DFT results

1. Ti3Sn (Cmcm): r²SCAN wavenumber of the lowest-lying optical phonon at the Brillouin zone centre (negative if imaginary) 94.95 cm^-1
2. 3R-molybdenum disulfide (R3m): r2SCAN+rVV10 calculated E_gap 1.02 eV
3. Cs2ZrCl6 (Fm-3m), neutral Zr vacancy, 36-atom cell: HSE calculated width of the largest electronic gap close to EF 2.571 eV, calculated HOMO-LUMO energy gap ΔEHL 2.571 eV, net magnetic moment of the simulation cell (spin only) 2 μB, largest single-site spin moment (m_max) 0.302 μB; vs experiment: Cs2ZrCl6 (Fm-3m): optical gap 4.77 eV (nanostructure, UV-visible absorption onset)
4. Ba3SrF8 (I4/mmm): r²SCAN E_above_hull 10 meV/atom, cohesive energy per atom 5.43 eV per atom, density 4.78 g/cm³
5. MoP4O12 (C2/c): r2SCAN+U magnetization M 0.00 μB/atom
6. SrAuSi3 (Fmm2): PET-OMat-S (machine-learned potential) cell volume per atom 19.7 Å3/atom
7. CaPbBi2O6 (R3): r2SCAN + spin-orbit coupling SOC-induced valence-band spin splitting 16 meV, conduction-band spin splitting 150 meV
8. Pm-3m Ti3InN(110) on F-43m CdS(110): r2SCAN+rVV10 shortest film–substrate distance 2.35 Å, interface dipole Δ -1.14 eV
9. dinickel silicide (Ni2Si) (Fm-3m), (111) surface, d_slab = 6.1 Å: r²SCAN vacuum work function 4.43 eV; vs experiment: Ni2Si (Pnma): work function 4.94 eV
10. SrPdAs2 (Cmcm): r²SCAN cell volume per atom 22.1 Å3/atom
11. CoBi3 (P2_1/c): r2SCAN+rVV10 unsigned on-site spin magnetic moment (Co, w/ SOC) 0.72 μB
12. Li2LaAlH8 (P-1): r²SCAN effective hole mass 21° away from the [11−1] direction 0.52 mₑ, effective hole mass 19° away from the [1−10] direction 0.79 mₑ, mh at 16° to [001] 2.0 mₑ
13. PdPt7 (Fm-3m): r²SCAN Fermi-level DOS including spin-orbit effects 1.73 per eV per atom
14. double perovskite LiBa2OsO6, (110) surface, terminated by 2 O over LiBa2OsO2: r²SCAN specific surface energy 0.70 J/m²
15. Pd2MoO6 (P4_2/mnm): r²SCAN E_above_hull 95 meV/atom, cohesive energy per atom 4.54 eV per atom, density 6.70 g/cm³
16. tetragonal diiron boride (I4/mcm), dilute Al impurity: r²SCAN (remark: it replaces Fe; with a chemical potential of -0.19 eV for the replaced atom) solution energy referenced to the solute's elemental chemical potential -0.08 eV
17. potassium pyrosulfate (K2S2O7) (C2/c): r2SCAN shifted to the HSE06 gap threshold energy for direct absorption of 1 per micrometer 8.54 eV, calculated excess of the optical onset over the energy gap 1.04 eV, threshold energy for direct absorption of 10 per micrometer 9.23 eV, linear absorption coefficient (direct transitions, 589 nm) 0.00 per μm, η_max of an ideal 0.5 μm thick solar cell (direct transitions only) 0.0 %
18. InHf4N3 (P6_3/mmc): HSE calculated Eg (with SOC) 0.00 eV
19. AuPd5As (P4/mmm): DFT-LDA cell volume per atom 15.3 Å3/atom
20. magnesium cyanamide (MgCN2) (I-42d): r²SCAN (remark: doubtful) orientationally averaged effective hole mass (harmonic average) 4.101 mₑ
21. AlSiSe3 (P-31m), N at the Se position (NSe): HSE (remark: further charges may be stable) E(+/-) - E_VBM 0.78 eV, E_CBM - E(+/-) 1.73 eV
22. rubidium orthoborate (Rb3BO3) (P2_1/c): r²SCAN electric field gradient Vzz at B 2.58 ×10²¹ V/m², (Vxx − Vyy)/Vzz at the B site 0.01, B NQCC (absolute value) 2.53 MHz, frequency of the uppermost B NQR line 1.27 MHz
23. LaHf3N4 (R-3m): r2SCAN, at 300 K with vibrations mean atomic volume at T = 300 K (r²SCAN, lattice vibrations included) 13.04 Å3/atom
24. LiBiIn4S8 (R3m): HSE calculated minimum vertical gap between the valence and conduction bands 1.60 eV, calculated Eg (with SOC) 0.70 eV, calculated min. direct gap (incl. SOC) 1.61 eV
25. CsFe2Se3 (Cmcm), T = 300 K: r2SCAN+rVV10 frequency at 50% cumulative lattice thermal conductivity for 100 nm grains 46 cm^-1, frequency at 90% cumulative lattice thermal conductivity for 100 nm grains 191 cm^-1
26. Ta2Nb10RhAu3 (Pmmm): r²SCAN electron occupation of the 5d subshell per gold atom 9.4, occupied Au 5d band center relative to the Fermi level -5.77 eV
27. InAl2P2As (P3m1), +4.5% biaxial strain parallel to (10-10), zero out-of-plane strain: DFT-LDA calculated E_gap 0.23 eV
28. BaMgP2O7 (P21/c): r²SCAN cell volume per atom 13.6 Å3/atom; vs experiment: volume 13.47 Å³/atom (diffraction)
29. NdTcAsO (P4/nmm), double counting: fixed, kelvin: 600: PBEsol+DMFT at 600 K with a fixed double counting (remark: 4f levels left out) magnetic-ion contribution to the states at the poorer edge of the DMFT gap (0 if there is no gap or a wide band sets it) 0.00 %
30. C4H6N6O3 (C2/c): r2SCAN+rVV10 shear modulus of elasticity 9.7 GPa, modulus of elasticity 24.5 GPa, ν 0.26, density 1.77 g/cm³, bulk modulus of elasticity 14.9 GPa, universal anisotropy 2.9
31. W3Mn (Pm-3n): r²SCAN E_f 0.14 eV per atom
32. TiAl3-type TaPd3: r²SCAN (remark: without LO-TO splitting) top zone-centre optical mode 216 cm^-1